Calculated properties

With DFT-r2SCAN, we obtain for GaHfRhSc (P4mm) a field gradient Vzz (Sc) of -1.00 ×10²¹ V/m², a field gradient's asymmetry (Sc) of 0.00, a quadrupole coupling size (Sc) of 5.31 MHz, a highest NQR line (Sc) of 1.14 MHz, a field gradient Vzz (Hf) of 4.08 ×10²¹ V/m² and a field gradient's asymmetry (Hf) of 0.00.
Calculations on free holes in Mg2Sb2Yb (P-3m1) with HSE06 + SOC yield a Seebeck coefficient at 300 K (doping 1e+18 per cm³) of 320 μV/K, a Seebeck coefficient at 300 K (doping 1e+19 per cm³) of 151 μV/K, a Seebeck coefficient at 300 K (doping 1e+20 per cm³) of 64 μV/K and a Seebeck coefficient at 300 K (doping 1e+21 per cm³) of 37 μV/K.
With DFT-HSE06, we obtain for MoV5 (Cmmm) a lowest optical phonon at the zone centre (negative if imaginary) of 149.1 cm⁻¹.
Calculations on a random alloy of ZnV1.25Al0.75O4 (I41/a) with DFT-HSE06 yield a calculated band gap of 2.88 eV.
Calculations on AlKSb4 (Pnma) (temperature: 300) with r2SCAN+rVV10 yield a lattice thermal conductivity in its best direction at 300 K by the Boltzmann equation in r2SCAN of 3.17 W/(m K), a mean lattice thermal conductivity with one isotope of each element at 300 K by the Boltzmann equation in r2SCAN of 1.61 W/(m K), a share of the heat-carrying phonons' scattering that is by four-phonon collisions at 300 K by the Boltzmann equation in r2SCAN of 12.5 %, a free path beyond which half of the heat is carried at 300 K by the Boltzmann equation in r2SCAN of 16.2 nm, a lattice thermal conductivity along a at 300 K by the Boltzmann equation in r2SCAN of 0.82 W/(m K) and a lattice thermal conductivity along b at 300 K by the Boltzmann equation in r2SCAN of 3.17 W/(m K).
Calculations on diphosphorus triselenide (P-3m1) with DFT (LDA) yield a lowest optical phonon at the zone centre (negative if imaginary) of 90.53 cm⁻¹.
Calculations on C2MnS4Ta4 (R-3m) with r2SCAN+rVV10 yield a density of 9.40 g/cm³, an energy above competing phases of 65 meV/atom, a cohesive energy of 6.87 eV/atom and a states at Fermi level of 0.22 per eV per atom.
Calculations on BrFIPu (R3m) with r2SCAN+rVV10 yield a calculated band gap of 0.55 eV.
With DFT-PBEsol, we obtain for Ti2MoAlN2 (Imm2) a formation energy of -0.93 eV per atom.
With DFT-r2SCAN, we obtain for Au6Pd3Ti2 (C2/m) a states at the Fermi level of 0.44 per eV per atom.
Calculations on CsCl-type FeTi with rev-vdW-DF2 yield a volume of 12.6 Å³ per atom. Experimentally, it has a volume of 13.18 Å³/atom (diffraction).
With r2SCAN+rVV10 shifted to the HSE06 gap, we obtain for Pu2S6Tl3Y (C2/m) a calculated onset above band gap of 0.00 eV, an onset of direct absorption at 10 per μm of 3.59 eV, a direct absorption at 589 nm of 0.00 per μm and an efficiency of an ideal solar cell 0.5 μm thick by direct absorption of 11.8 %.
With DFT-r2SCAN, we obtain for La3CoGa3Ge2 (P-62m) a field gradient Vzz (La) of 5.67 ×10²¹ V/m², a field gradient's asymmetry (La) of 0.79, a quadrupole coupling size (La) of 28.2 MHz, a highest NQR line (La) of 5.64 MHz, a field gradient Vzz (Co) of 4.83 ×10²¹ V/m² and a field gradient's asymmetry (Co) of 0.00.
With DFT (LDA), we obtain for barium magnesium fluoride (Cmc21) a formation energy of -3.96 eV per atom.
Calculations on ortho-II YBCO6.5 with DFT-r2SCAN yield a mean linear thermal expansion at 300 K of 14.3 ppm/K, a fully quasi harmonic thermal expansion at 300 K of 16.1 ppm/K, a mean Gruneisen parameter at 300 K of 1.66, a thermal pressure at 300 K of 4.2 MPa/K, a zero point swelling of 0.71 % of volume and a volume at 300 K of 14.14 Å³/atom. Measurements on it find a volume of 14.02 Å³/atom (diffraction).
Calculations on N6Sc5Y (C2/m) with r2SCAN + SOC (remark: The undoped crystal's own electrons and holes change the coefficient by 10 μV/K or more up to 10¹⁹ per cm³ at 600 K and up to 10²⁰ at 900 K, and the second set's often at heavier doping and lower temperature too. Those values, of which some even have their sign reversed, hang on the gap, and on giving electrons and holes the same relaxation time. r2SCAN usually makes a gap too narrow. HSE06 gives these bands a gap of 0.94 eV) yield a undoped Seebeck coefficient (300 K) of -257 μV/K, a undoped Seebeck coefficient (600 K) of -138 μV/K and a undoped Seebeck coefficient (900 K) of -100 μV/K.